Calculations on C₃₀H₃₇NO₆ [P1] with r²SCAN+rVV10 yield an E_f of -0.21 eV per atom.

With DFT (r2SCAN), we obtain for lanthanum rhodium tin phosphide (LaRh₂SnP) [P4/nmm] an E_f of -1.03 eV per atom.

With r²SCAN+U, we obtain for barium lutetium cobalt oxide (BaLuCo₄O₇) [Pna2₁] an E_f of -2.05 eV per atom.

Calculations on C6H8ClNO3 [P21/c] with r²SCAN+rVV10 yield an E_f of -0.50 eV per atom.

With DFT (r2SCAN), we obtain for Nb₇W intermetallic [I4/mmm] an E_f of -0.01 eV per atom.

With DFT (r2SCAN), we obtain for lanthanum platinum germanide (La₃Pt₄Ge₄) [Immm] an E_f of -1.10 eV per atom.

With PET-OMat-S (machine-learned potential), we obtain for EuPt intermetallic [P6₃/mmc] an E_f of -0.98 eV per atom.

With DFT (r2SCAN), we obtain for Nb4Ru5Zn [P4/mmm] an E_f of -0.30 eV per atom.

With hybrid DFT (HSE06), we obtain for chalcopyrite silver aluminum disulfide an E_f of -0.89 eV per atom.

With HSE06+D3(BJ), we obtain for C₁₆H₁₀HgN₄O₂ [P1̄] (remark: doubtful: the cell isn't fully relaxed) an E_f of -0.06 eV per atom.

With revTPSS, we obtain for MgCr2O4 [Cmcm] an E_f of -2.23 eV per atom. Experimentally, MgCr2O4 (Fd-3m) has a formation enthalpy of -1786.1 kJ/mol (298 K).

Calculations on CdCu₂Se₃SiTe [Cm] with r²SCAN+rVV10 yield an E_f of -0.38 eV per atom.

With DFT (r2SCAN), we obtain for Al₂IrNi₂PtTi₂ [P4̄m2] an E_f of -0.85 eV per atom.

Calculations on manganese indium fluoride (MnInF₃) [Pm3̄m] with r²SCAN+U yield an E_f of -2.46 eV per atom.

Calculations on VAs [I41md] with r²SCAN+rVV10 yield an E_f of -0.55 eV per atom.

Calculations on B₂In₃NP₄ [R3m] with DFT (r2SCAN) yield an E_f of 0.05 eV per atom.

With vdW-DF-cx, we obtain for InCuS [R-3m] (remark: doubtful: it includes the strain energy of another functional's geometry) an E_f of -0.01 eV per atom.

Calculations on RuNi intermetallic [P4/nmm] with MACE-MPA-0 (machine-learned potential) yield an E_f of 0.11 eV per atom.

Calculations on osmium thallium chloride (OsTlCl₆) [R3̄m] with DFT (PBEsol) yield an E_f of -0.61 eV per atom.

With DFT (r2SCAN), we obtain for W6B [Cmcm] an E_f of -0.10 eV per atom.

With DFT (LDA), we obtain for cadmium mercury zinc telluride (CdHg₂ZnTe₄) [R3m] an E_f of -0.15 eV per atom.

With r²SCAN+U, we obtain for actinium chromium americium oxide (AcCr₄Am₃O₁₂) [Pm] an E_f of -2.96 eV per atom.

Calculations on palladium chromium selenide (PdCrSe₃) [P1̄] with r²SCAN+rVV10 yield an E_f of -0.56 eV per atom.

With DFT (r2SCAN), we obtain for F₂₄In₃Li₂NaRh₄ [R3̄] an E_f of -2.39 eV per atom.

With DFT (r2SCAN), we obtain for scandium platinum indium silicide (Sc₂Pt₄InSi) [Amm2] an E_f of -1.03 eV per atom.

Calculations on tantalum cobalt boride (TaCoB₂) [Pnma] with DFT (r2SCAN) yield an E_f of -0.61 eV per atom.

Calculations on orthorhombic heptachromium tricarbide with revPBE+D3 yield an E_f of -0.16 eV per atom. Measurements on Cr7C3 (Pnma) find a formation enthalpy of -149.2 kJ/mol (298 K, adiabatic oxygen combustion calorimetry).

With DFT (r2SCAN), we obtain for protactinium niobium oxide (PaNbO₅) [P222₁] an E_f of -3.38 eV per atom.

With r²SCAN+D4, we obtain for Bi₃S₂SbTe₄ [Pm] (remark: doubtful: it includes the strain energy of another functional's geometry) an E_f of -0.32 eV per atom.

With DFT (r2SCAN), we obtain for WNiCu₂ intermetallic [Pmmn] an E_f of 0.26 eV per atom.

With DFT (r2SCAN), we obtain for vanadium sulfide (V₁₇S₃₂) [P1] an E_f of -1.06 eV per atom.

Calculations on Cs4Cd2PbGe [Amm2] with DFT (r2SCAN) yield an E_f of -0.24 eV per atom.